First-principles data

[r2SCAN meta-GGA] Au₂CuIn in I4̄m2: volume = 16.9 Å³ per atom
[r2SCAN meta-GGA] CaPPt₃ in P4/nmm: mean on site force constant (Ca) = 69 N/m, mean on site force constant (Pt) = 148 N/m, mean on site force constant (P) = 220 N/m
[r2SCAN meta-GGA] As₂₄N₈Sn₁₆TcZn₁₅ in P1 (remark: the magnetic order is undecided): largest atomic moment = 0.12 μB, magnetisation = 0.00 T, size of the spin polarisation at Fermi level = 26 %
[r2SCAN meta-GGA] As₂Ca₂Rh₃ in C2/m: elastic constant (C44) = 50.2 GPa, elastic constant (C55) = 28.7 GPa, elastic constant (C66) = 39.3 GPa, elastic constant (C15) = -5.0 GPa, elastic constant (C25) = -5.9 GPa, elastic constant (C35) = 11.5 GPa
[DFT-LDA] Hf5TaC4 in C2/m, dilute F solute: heat of solution of F on C's site = -3.95 eV, heat of solution of F on C's site at saturation = 1.04 eV, change of volume by one atom of F on C's site = 2.5 Å³
[r2SCAN meta-GGA] divanadium carbide in Pnma: states at the Fermi level = 0.27 per eV per atom
[r2SCAN+U] LaFe₄Cm₃O₁₂ in Pm: formation energy = -2.75 eV per atom
[r2SCAN with HSE06 band edges] Ca₅Ga₆O₁₄ in Cmc2₁, calcium-on-gallium antisite defect (Ca_Ga), Wyckoff position 8b at (0.24, 0.1, 0.27) (remark: further charges may be stable): transition level above valence band (0/-1) = 1.55 eV, transition level below conduction band (0/-1) = 3.35 eV
[r2SCAN meta-GGA] GaMgS₄Sc in Imma: mean Bader basin volume (Mg) = 5.5 Å³, mean Bader basin volume (Sc) = 9.9 Å³, mean Bader basin volume (Ga) = 12.9 Å³, mean Bader basin volume (S) = 28.2 Å³
[r2SCAN meta-GGA] F₇Fr₃Y in Cm: mean electron effective mass = 5.70 electron masses
[Hartree-Fock+SOC] wolframite-type gallium tantalate in P2/c: calculated widest gap near the Fermi level = 14.08 eV, calculated gap between filled and empty levels = 14.08 eV [measured: band gap = 4.61 eV (powder, diffuse reflectance)]
[HSE06 hybrid DFT] La₂O₆ScTl in P2₁/c: calculated least direct gap = 4.67 eV, calculated band gap with spin-orbit coupling = 4.20 eV, calculated least direct gap with spin-orbit coupling = 4.67 eV
[r2SCAN meta-GGA] AgLa₆Sn in I4/mmm: bulk modulus = 39 GPa
[r2SCAN+rVV10 and r2SCAN] AgIn₃P₂Te₂ in P4̄m2: largest longitudinal e = 0.06 C/m², largest longitudinal d = 1.1 pC/N, largest shear d = 2.9 pC/N, size of hydrostatic d = 0.0 pC/N, largest longitudinal g = 9.3 mV m/N, largest thickness coupling k2 = 0.0 %
[r2SCAN meta-GGA] Sr3V5S11 in C2/c: formation energy = -1.57 eV per atom
[r2SCAN+rVV10] Se₄SnSrZn in Ama2: bulk modulus = 37 GPa